Compound  Space group  Case  Theory  Remark  Result  experiment
α-MnSe  Fm-3m  at 300 K  DFT (r2SCAN)  -  50% quantile of the κ$_{L}$-weighted phonon frequency distribution for a 100 nm grain size 91 cm^-1; 90% quantile of the κ$_{L}$-weighted phonon frequency distribution for a 100 nm grain size 144 cm^-1  -
CrTeI  P3m1  -  r2SCAN+rVV10  -  net magnetization 1.0 μB per atom  -
BaRhIrAs2  I-4m2  -  DFT (r2SCAN)  -  ρλ product along the least favorable axis 16.4 ×10⁻¹⁶ Ω m²  -
YNi$_{3}$ZnAl intermetallic  P2/m  -  DFT (r2SCAN)  -  ρλ product along the least favorable axis 14.2 ×10⁻¹⁶ Ω m²  -
Rb$_{2}$(OH)Br  P2$_{1}$/m  -  r2SCAN+rVV10  -  m*$_{DOS}$ (electrons) 0.40 m_0; electron effective density of states (Nc) at 300 K 6.3e+18 per cm³; ΔE to next CB 1.49 eV; hole effective mass m$_{h}$* 15 m_0; hole DOS mass m$_{dh}$ 29 m_0; 300 K effective density of valence-band states N$_{V}$ 3.8e+21 per cm³  -
cesium copper fluoride (Cs$_{3}$CuF$_{6}$)  P$\bar{1}$  pressurized to 4 GPa  HSE12  -  maximum local spin moment 1.351 Bohr magnetons  -
gadolinium scandium bromide (GdScBr$_{6}$)  C2  -  r2SCAN+rVV10  -  Gd 5d electron count per atom (filled states) 1.7; Gd 4f electron count per atom (filled states) 7.1; mean energy of the filled gadolinium 4f states measured from the valence band edge -3.76 eV; Sc 3d electron count per atom (filled states) 1.5; Br 4p electron count per atom (filled states) 5.4; mean energy of the filled bromine 4p states measured from the valence band edge -1.44 eV  -
cubic BaF2  Fm-3m  Sc on Ba's site  r2SCAN with HSE06 band edges  further charges may be stable  (+1/0) defect level above the top of the valence band 7.73 eV; (+1/0) defect level below the bottom of the conduction band 1.04 eV; (0/−1) defect level above the top of the valence band 7.95 eV; (0/−1) defect level below the bottom of the conduction band 0.81 eV  -
half-Heusler TiNiSb  -  -  HSEsol  -  site-resolved spin magnetic moment of Ti 0.67 Bohr magnetons  -
YbFe(PO4)2  C2/m  -  r2SCAN+U  -  mean atomic volume 12 Å³ per atom  -
calcium magnesium bismuth nitride (CaMg$_{3}$Bi$_{2}$N$_{6}$)  P1  -  DFT (r2SCAN)  -  enthalpy of formation -0.2 eV/atom  -
wurtz-stannite Cu$_{2}$MgSiSe$_{4}$  -  magnesium-on-copper antisite defect, Δμ at the growth limit of lowest defect ΔH$_{f}$  r2SCAN with HSE06 band edges  further charges may be stable  formation energy at the VBM for charge state +1 -0.09 eV; formation energy at the VBM for charge state -1 4.45 eV  -
Y$_{2}$IrNi$_{3}$ intermetallic  R$\bar{3}$m  at the lattice parameters of Sc$_{2}$IrNi$_{3}$  DFT-PBEsol  -  phonon-limited basal-plane resistivity at 300 K 29.02 micro-ohm cm; phonon-limited electrical resistivity ρ$_{c}$ at 300 K 29.93 micro-ohm cm; electron-phonon coupling constant λ 0.411; electron mean free path at 300 K 3.859 nm  -
MgPuI4  P2/m  -  r2SCAN+rVV10  -  magnitude of the Pu spin magnetic moment with spin-orbit coupling 5.32 Bohr magnetons; total spin magnetic moment with spin-orbit coupling 5.88 μB per formula unit  -
LiZnPS$_{4}$  I$\bar{4}$  -  GW (G0W0 from r2SCAN)  -  calculated band gap 4.6 eV  optical gap 3.38 eV (at an unstated temperature)
tin rhenium molybdenum sulfide (Sn$_{2}$ReMoS$_{8}$)  P3m1  -  hybrid DFT (HSE06)  -  calculated band gap 0.0 eV  -
cesium sodium lanthanum chloride (CsNaLaCl$_{5}$)  C2/c  -  r2SCAN+rVV10  -  m*$_{DOS}$ (electrons) 43 m_0; electron effective density of states (Nc) at 300 K 7.1e+21 per cm³; ΔE to next CB 0.00 eV; hole effective mass m$_{h}$* 8.7 m_0; hole DOS mass m$_{dh}$ 11 m_0; 300 K effective density of valence-band states N$_{V}$ 9.5e+20 per cm³  -
palladium bismuth antimonide (PdBiSb)  F$\bar{4}$3m  -  r2SCAN+rVV10  -  bulk elastic modulus 92 GPa  -
RbBaSb  Pnma  (101) surface  DFT (r2SCAN)  -  surface energy 0.3 J/m^2  -
sodium indium fluoride (NaInF$_{4}$)  P3$_{1}$  -  r2SCAN shifted to the HSE06 gap  -  photon energy at which the direct absorption coefficient reaches 1 μm⁻¹ 6.82 eV; calculated energy difference ΔE (absorption onset minus band gap) 0.26 eV; photon energy at which the direct absorption coefficient reaches 10 μm⁻¹ 7.46 eV; linear absorption coefficient (direct transitions, 589 nm) 0.00 per μm; theoretical maximum power conversion efficiency of a 0.5 μm thick solar cell from direct absorption 0.0 %  -
ye'elimite (Ca$_{4}$Al$_{6}$O$_{12}$(SO$_{4}$))  I$\bar{4}$3m  -  hybrid DFT (HSE06)  -  calculated band gap 6.5 eV  -
yttrium platinum silicide (Y$_{4}$Pt$_{3}$Si)  P2$_{1}$/m  neutral vacant yttrium site, μ_Y at the Y-rich limit  DFT (r2SCAN)  -  formation energy 3.5 eV  -
SeO$_{2}$  P2$_{1}$2$_{1}$2$_{1}$  pressurized to 1 GPa  HSE06+D3  -  a-axis length 4.275 Å; unit cell dimension b 5.068 Å; unit-cell parameter c 7.969 Å; density 4.269 g/cc; mean nearest-neighbour distance 1.671 Å; distance from oxygen to the closest atom in its first coordination shell 1.618 Å  SeO2 (selenolite, tetragonal, P42/mbc) at ambient pressure: density 4.161 g/cm³ (299 K, X-ray diffraction)
Al$_{2}$SiSe  I$\bar{4}$2d  -  DFT (r2SCAN)  -  bulk elastic modulus 65 GPa  -
HfSc$_{2}$Pt$_{2}$Ag$_{3}$ intermetallic  Amm2  pressurized to 10 GPa  hybrid DFT (HSE06)  -  mean atomic volume 18 Å³ per atom  -
BaAg2Te2  I4/mmm  -  r2SCAN+rVV10  -  VB1–VB2 splitting 0.00 eV  -
Ba3Cu2Zn4  P-6m2  -  DFT (r2SCAN)  -  imaginary part of the dielectric constant due to interband transitions at 0.5 eV 74; imaginary part of the dielectric constant due to interband transitions at 0.75 eV 46; imaginary part of the dielectric constant due to interband transitions at 1 eV 36; imaginary part of the dielectric constant due to interband transitions at 1.25 eV 26; imaginary part of the dielectric constant due to interband transitions at 1.5 eV 18; imaginary part of the dielectric constant due to interband transitions at 2 eV 9.3  -
YScAl$_{4}$ intermetallic  F$\bar{4}$3m  (111) surface plane, terminated by Y over Al  DFT (r2SCAN)  -  work function φ 3.1 eV  -
LiCuPO4  I-4  -  hybrid DFT (HSE06)  -  B (HSE06) 69 GPa; elastic shear modulus μ at the HSE06 level 33 GPa; HSE06 Young's modulus 85 GPa  -
CuNO$_{3}$  R$\bar{3}$c  -  DFT (r2SCAN)  -  average vibrational frequency of the copper atoms 114 cm^-1; average vibrational frequency of the nitrogen atoms 846 cm^-1; average vibrational frequency of the oxygen atoms 464 cm^-1  -
Ti2InC  P63/mmc  -  HSE06 + spin-orbit coupling  -  intrinsic Seebeck coefficient at 600 K 12 μV/K; intrinsic Seebeck coefficient at 900 K 16 μV/K  -
KGd(SO$_{4}$)$_{2}$  P$\bar{1}$  -  DFT (r2SCAN)  -  first-neighbor distance r(S–O) 1.47 Å; first-neighbor distance r(Gd–O) 2.33 Å; first-neighbor distance r(K–O) 2.62 Å  -